Compound & Space group & System & experiment & Method & Remark & Result \\
\hline
Rb3Pb2PaO6 & P-3m1, #164 & - & - & r2SCAN with spin–orbit coupling & - & SOC-induced valence-band spin splitting 0.00 meV; α (VB spin splitting) 0.00 eV Å; conduction band spin-splitting energy 0.00 meV; spin-splitting parameter α of the conduction band 0.00 eV Å \\
Pb2(OH)2BrCl & Cm & - & - & r2SCAN meta-GGA & - & calculated minimum direct band gap 3.15 eV; calculated band gap including spin-orbit coupling 2.77 eV \\
KH3PO3F & P21/c, #14 & hole carriers & - & r2SCAN with spin–orbit coupling & The holes are so heavy that they may hop rather than move in bands, which the calculation assumes & highest power factor normalised by the relaxation time at 300 K 2.9 ×10¹⁰ W/(m K² s); highest power factor normalised by the relaxation time at 600 K 1.9 ×10¹⁰ W/(m K² s); highest power factor normalised by the relaxation time at 900 K 1.5 ×10¹⁰ W/(m K² s) \\
UBi2O6 & P-3m1, #164 & (10-11) face, t_film = 9.5 Å & - & HSE06 hybrid DFT & - & surface electron affinity χ 3.38 eV \\
NaAlS2 & P-4m2, #115 & - & - & PET-OMAD-S (machine-learned potential) & - & lowest optical phonon frequency at Γ (imaginary shown as negative) 91.99 cm-1 \\
Ti3MoAs4 & P-3m1, #164 & - & - & r2SCAN meta-GGA & - & atomic volume 17.3 Å³/atom \\
Y4AuInO & Cmcm, #63 & - & - & r2SCAN meta-GGA & - & interband imaginary permittivity ε″ at 0.5 eV 13; interband imaginary permittivity ε″ at 0.75 eV 33; interband imaginary permittivity ε″ at 1 eV 34; interband imaginary permittivity ε″ at 1.25 eV 28; interband imaginary permittivity ε″ at 1.5 eV 28; interband imaginary permittivity ε″ at 2 eV 18 \\
InSbO4 & P21/c, #14 & - & InSbO4 (tetragonal, P42/mnm): density = 6.89 g/cm³ (calculated from lattice parameters) & r2SCAN meta-GGA & - & formation energy relative to the convex hull 0.0 meV per atom; E_coh per atom 4.44 eV/atom; density ρ 6.81 g/cm^3; energy of formation including the spin-orbit interaction -1.715 eV/atom \\
In5Ga2N7 & I-4m2, #119 & - & - & PET-OMAD-S (machine-learned potential) & - & lowest optical phonon frequency at Γ (imaginary shown as negative) 59.71 cm-1 \\
CaLa2Te4 & I-42d, #122 & for T = 600 K & - & r2SCAN+rVV10 & - & lattice heat conductivity 0.58 W/(m K); lattice thermal conductivity κ_pure of isotopically pure material 0.58 W/(m K); lattice contribution to the thermal conductivity with 100 nm grains 0.54 W/(m K); phonon thermal diffusivity D_ph 0.45 mm²/s; ρc_v 1.29 MJ/(m³ K); specific-heat-weighted anharmonic phonon linewidth in percent of frequency 6.0 \\
CuSbS2 & P-1, #2 & - & CuSbS2 (Pnma): formation enthalpy = -127 kJ/mol (at 298 K, by electromotive force measurements); CuSbS2 (chalcostibite, Pnma): density = 4.95 g/cm³ & r2SCAN+rVV10 & - & formation energy relative to the convex hull 137 meV per atom; E_coh per atom 3.46 eV/atom; density ρ 4.55 g/cm^3; energy of formation including the spin-orbit interaction -0.187 eV/atom \\
CsUTaO6 & Imma, #74 & - & - & r2SCAN meta-GGA & - & NN Ta–O separation 1.95 Å; NN U–O separation 2.06 Å; NN Cs–O separation 3.32 Å \\
AlHBr4 & C2/c, #15 & - & - & r2SCAN+rVV10 & - & atomic volume 28.1 Å³/atom \\
AgZnAlF6 & P-31c, #163 & strontium substituting for silver, under the most favorable growth conditions for the defect & - & r2SCAN with HSE06 band edges & further charges may be stable & formation energy (charge +1, Fermi level at VBM) -1.24 eV \\
a-HfO2 with a crystalline W3Cr overlayer, with 7 O/nm² at the interface & - & - & - & r2SCAN with HSE06 band edges & a learned potential made the glass; doubtful & barrier height Φ_Bp 3.583 eV \\
R-3m Ti8C5(01-12) on I-42d CdSnAs2(100) & - & - & - & r2SCAN+rVV10 & - & shortest nearest-neighbour distance across the interface 2.40 Å; interfacial dipole -0.62 eV \\
In0.896Ga0.104Se & P-6m2 & random alloy & - & HSE06 hybrid DFT & - & calculated band gap 1.21 eV \\
MnZr(AsO4)2 & I-4m2 & at 600 K & - & r2SCAN+U & - & intragrain lattice thermal conductivity along a for a grain size of 100 nm 2.8 W/(m K); b-axis κ_ph within one 100 nm crystallite 2.8 W/(m K); single-grain lattice thermal conductivity κ_l (c axis, 100 nm grain) 3.5 W/(m K) \\
Ca3MnBr2Cl6 & C2/m, #12 & - & - & r2SCAN+U+rVV10 & - & site-resolved magnetic moment (Mn) 4.50 μ_B \\
CaZn11 & I41/amd, #141 & (001) face & - & r2SCAN meta-GGA & - & E_surf 1.13 J/m^2 \\
LiSrSmS3 & C2/m, #12 & - & - & r2SCAN meta-GGA & - & magnitude of C_Q(Sr) 23.7 MHz; highest NQR transition frequency for Sr 3.93 MHz \\
Ni1.75Mg0.25GeO4 & Fd-3m, #227 & random substitutional alloy & - & r2SCAN+U & - & mixing enthalpy ΔH_mix -2.4 meV per atom; regular solution parameter Ω -0.077 eV per shared site; net spin moment m_s 0.00 μ_B/atom; density ρ 5.83 g/cm^3; unit-cell volume increase over the Vegard value 0.0 % \\
F-43m InAs(110) on P4/nmm BaZrN2(001) & - & - & - & r2SCAN+rVV10 with HSE06 band edges & - & valence band offset of the film with respect to the substrate 0.215 eV; conduction band offset of the film with respect to the substrate -1.48 eV \\
CoRhAl2 & Fm-3m & - & - & r2SCAN meta-GGA & - & single-crystal elastic constant C11 280 GPa; single-crystal elastic constant C12 141 GPa; single-crystal elastic constant C44 132 GPa \\